Crystal & Symmetry & Case & Functional & Remark & Result & lab value \\
\hline
niobium nitride (NbN) & - & (10-10)-oriented film, approx. thickness 8 Å, Ta instead of the outermost Nb & DFT (PBEsol) & - & E_vac − E_F 4.05 eV & - \\
HO–Si(NH)–NH–Si–SH dimer on a −1% strained surface & - & - & r²SCAN ΔSCF with a full core hole & - & oxygen 1s binding-energy shift ΔE_B -0.29 eV; Si 2p chemical shift for the right-hand atom 1.30 eV & - \\
HfTi3C4 & P4/mmm, No. 123 & - & DFT (r2SCAN) & - & minimum optical phonon frequency ω_min at the Γ point (imaginary modes negative) 151.3 cm-1 & - \\
InGaAsSb & Pmm2, No. 25 & (001)-plane biaxial strain: +2.4%, cell clamped out of plane & DFT (PBE) & without LO-TO splitting & highest optical phonon frequency at Γ 202 cm-1 & - \\
InGaAlAs3 & Cm, No. 8 & +1% uniaxial deformation along [001], cell otherwise fixed & HSE06@PBE & - & computed min. direct gap 1.195 eV & - \\
CaSnSb2Br4 & P21/m, No. 11 & - & r²SCAN+rVV10 & - & ΔH_f -1.13 eV per atom & - \\
3R-molybdenum diselenide & - & - & PBE+D3(BJ) & - & elastic modulus C44 23.62 GPa; Γ-point frequency of the computational cell's topmost phonon branch 346.1 cm-1 & - \\
CaPd5 & P6/mmm, No. 191 & - & PET-OMAD-S (machine-learned potential) & - & atomic volume 17.5 Å^3/atom & volume = 16.15 Å³/atom (diffraction) \\
YBi2O3Cl3 & C2/m, No. 12 & - & r²SCAN+D4 & - & signed distance to the hull of all other phases (positive above) 6 meV/atom & - \\
GaAlSb2 & P-4m2, No. 115 & +2.25% biaxial strain parallel to (001) & PET-OMat-S+D3(BJ) (machine-learned potential) & - & ΔE vs. the undeformed cell 6.865 meV/atom; mean in-plane stress σ_∥ (positive = tensile) 1.675 GPa & - \\
3R-copper gallium oxide & - & - & GW (G₀W₀@PBE) & - & computed band-gap energy 2.13 eV & band gap = 2.55 eV (powder, optical absorption) \\
H4POBr & Cm, No. 8 & - & hybrid DFT (HSE06) & - & computed band-gap energy 4.48 eV & - \\
BaSrRu2O6 & Pmma, No. 51 & - & DFT (r2SCAN) & - & D_calc 6.92 g/cm³; signed distance to the hull of all other phases (positive above) 24 meV/atom; E_coh per atom 5.37 eV per atom; density of states at the Fermi level 0.24 per eV per atom & - \\
LiPdH & P4/mmm, No. 123 & element: H & r²SCAN, harmonic & - & r2SCAN-calculated lowest optical vibrational frequency at Γ (minus sign for imaginary modes) 304 cm-1; highest zone-centre mode frequency from r²SCAN, neglecting LO–TO splitting 1503 cm-1; r2SCAN minimum phonon frequency ω_min over cell-doubling modes (< 0 if imaginary) 79 cm-1; r2SCAN most negative phonon frequency (0 if no imaginary modes) 0 cm-1; highest r2SCAN phonon frequency 1653 cm-1; r2SCAN phonon frequency averaged over all modes 478 cm-1 & - \\
α-cesium tin bromide & - & - & DFT (r2SCAN) & - & computed band-gap energy 0.64 eV & - \\
kotulskite (palladium monotelluride) & P63/mmc, No. 194 & - & DFT (r2SCAN) & - & ab-plane electron-phonon resistivity at room temperature 31.99 uOhm cm; c-axis ρ_e-ph at room temperature 20.95 uOhm cm; electron-phonon coupling strength λ 0.744; electron MFP at room temperature 4.827 nm & resistivity = 61.7 μΩ cm (NiAs-type hexagonal, single crystal, 300 K, four-probe resistivity), electron–phonon coupling constant = 0.7 (polycrystal, by McMillan's formula, McMillan formula from Tc and a Debye temperature of 200 K) \\